Task: give the experimental result for HoAu2 (I4/mmm, Z = 2, diffraction).
Answer: conventional cell volume 120.9 Å³

Q: What conventional cell volume has been measured for C6H7ON2 (P21/c, 64 atoms per cell, 288 K, diffraction)?
A: 596.9 Å³.

Task: give the experimental result for SnTe (Fm-3m, 8 atoms per cell, X-ray powder diffraction).
Answer: conventional cell volume 251.2 Å³

Q: What conventional cell volume has been measured for ZnGa2O4 (H1_1 (spinel type), Fd-3m, Z = 8, diffraction)?
A: 580.1 Å³.

Q: What conventional cell volume has been measured for Ga3Rh (Cmc21, Z = 4, diffraction)?
A: 249 Å³.

Task: give the experimental result for AlH6IO4 (C2/c, 48 atoms per cell, 296 K, diffraction).
Answer: conventional cell volume 576 Å³

Task: give the experimental result for KH2PO4 (H2_2 type, I-42d, Z = 4).
Answer: conventional cell volume 387.4 Å³

Q: What conventional cell volume has been measured for La2O3 (cubic, Ia-3, Z = 16, powder, 298 K, minority phase in V-Fe-Ti-Cr-La alloy, 3 at% La, XRD Rietveld refinement)?
A: 1454 Å³.

Q: What conventional cell volume has been measured for La2Pd3Ge5 (U2Co3Si5-type orthorhombic, Ibam, Z = 4, powder XRD)?
A: 769.7 Å³.

Q: What conventional cell volume has been measured for Cu3N (D0_9, Pm-3m, Z = 1)?
A: 55.31 Å³.

Q: What conventional cell volume has been measured for CaB6 (cubic, Pm-3m, 7 atoms per cell)?
A: 71.54 Å³.

Q: What conventional cell volume has been measured for TmClO (R-3m, hexagonal axes, Z = 6, powder X-ray diffraction)?
A: 331.3 Å³.

Q: What conventional cell volume has been measured for C4H4O7N4 (P212121, Z = 4, 293 K, diffraction)?
A: 748.7 Å³.

Task: give the experimental result for CaCO3 (Ama2, Z = 4, 293 K, diffraction).
Answer: conventional cell volume 250.2 Å³

Task: give the experimental result for CeNi3 (P63/mmc, Z = 6).
Answer: conventional cell volume 357.3 Å³

Q: What conventional cell volume has been measured for Cu2Se (berzelianite (cubic), Fm-3m, 12 atoms per cell)?
A: 200.2 Å³.

Q: What conventional cell volume has been measured for Li13Sn5 (trigonal, P-3m1, 18 atoms per cell)?
A: 327.5 Å³.

Q: What conventional cell volume has been measured for TmTi2Ga4 (YbMo2Al4 type, I4/mmm, Z = 2)?
A: 242.3 Å³.

Q: What conventional cell volume has been measured for PrNiO2 (infinite-layer tetragonal, P4/mmm, Z = 1, 300 K, powder XRD)?
A: 51 Å³.

Task: give the experimental result for KH2PO4 (tetragonal, I-42d, Z = 4, single crystal).
Answer: conventional cell volume 387.2 Å³

Q: What conventional cell volume has been measured for Bi2Te3 (rhombohedral tetradymite, R-3m, hexagonal axes, 15 atoms per cell, 300 K, hexagonal setting, powder XRD)?
A: 505.6 Å³.

Task: give the experimental result for CaCl2O4 (Ccce, 28 atoms per cell, 293 K, diffraction).
Answer: conventional cell volume 415.4 Å³

Q: What conventional cell volume has been measured for BaSrFe4O8 (BaCaFe4O8 type, P-31m, 14 atoms per cell, X-ray powder diffraction)?
A: 207.6 Å³.

Task: give the experimental result for Cr3P (tetragonal, I-4, 32 atoms per cell).
Answer: conventional cell volume 384.7 Å³

Task: give the experimental result for TiRe (Pm-3m, Z = 1, diffraction).
Answer: conventional cell volume 29.91 Å³

Q: What conventional cell volume has been measured for YbAu2 (I4/mmm, 6 atoms per cell, diffraction)?
A: 117.2 Å³.

Task: give the experimental result for GdAl2Ge2 (P-3m1, Z = 1, powder, X-ray diffraction).
Answer: conventional cell volume 105.2 Å³

Q: What conventional cell volume has been measured for K2TeH10N2O14 (P21/c, 58 atoms per cell, diffraction)?
A: 652.4 Å³.

Q: What conventional cell volume has been measured for Bi2Ru2O7 (pyrochlore, Fd-3m, 88 atoms per cell, powder, Bi- and O-deficient, refined occupancies Bi 0.934, O2 0.87, XRD Rietveld refinement)?
A: 1090 Å³.

Task: give the experimental result for C7H6ClNS (P-1, 32 atoms per cell, 294 K, diffraction).
Answer: conventional cell volume 380 Å³

Task: give the experimental result for CeBPt2 (P6222, 12 atoms per cell, diffraction).
Answer: conventional cell volume 205.8 Å³

Q: What conventional cell volume has been measured for ThO2 (Fm-3m, 12 atoms per cell, X-ray diffraction)?
A: 176.6 Å³.